Simulation summary

Crystal; Symmetry; Case; observed; Functional; Remark; Result
NbMn8Fe3; P3m1; -; -; SevenNet-0 (machine-learned potential); without LO-TO splitting; top zone-centre optical mode 318 1/cm
delafossite-type CuNbN2(01-12); -; -; -; r²SCAN; -; surface formation energy 0.66 J/m²
CaPt2Al; P63/mmc; -; -; r²SCAN; -; "C_abs/V of a small sphere in water (400–700 nm) 23 μm²/μm³; C_abs/V of a small sphere in water (700–1350 nm) 7.9 μm²/μm³"
CdGaSbS(11-20); R3m; -; -; r2SCAN+rVV10; -; surface formation energy 0.56 J/m²
Cu7Ga; Fm-3m; -; -; HSE; -; lowest zone-center optical phonon frequency (negative if imaginary) 100.7 1/cm
NaCuHfS3; P21/m; -; -; r²SCAN; -; "⟨q_Bader⟩(Na) 0.88 e; ⟨q_Bader⟩(Cu) 0.40 e; ⟨q_Bader⟩(Hf) 2.22 e; ⟨q_Bader⟩(S) -1.17 e"
Te4O9; R-3; -; volume 13.97 Å³/atom (diffraction); HSE06+D3; -; volume per atom 13.8 Å^3/atom
TiNb2Sn; F-43m; -; -; r²SCAN; -; theoretical Eg 0.00 eV
cubic InSb(110) deposited on spinel Ag2MoO4(110); -; -; -; r2SCAN+rVV10 with HSE06 band edges; -; "valence band lineup (InSb measured from Ag2MoO4) 2.06 eV; conduction band lineup (InSb measured from Ag2MoO4) -1.34 eV"
Ag2ZnSnTe4; I-4; at 300 K; -; r2SCAN+rVV10; -; "50% thermal conductivity accumulation frequency at 100 nm grain size 27 1/cm; 90% thermal conductivity accumulation frequency at 100 nm grain size 72 1/cm"
LiYbPd2Sn4; Amm2; Mössbauer hyperfine parameters of 119Sn; -; r²SCAN; -; site-averaged isomer shift δIS (CaSnO3 or SnO2 reference) 2.04 mm/s
Mo2Ni3Si; Amm2; -; -; r²SCAN; -; "dNN(Ni–Si) 2.24 Å; NN Ni–Ni separation 2.31 Å; dNN(Mo–Ni) 2.69 Å"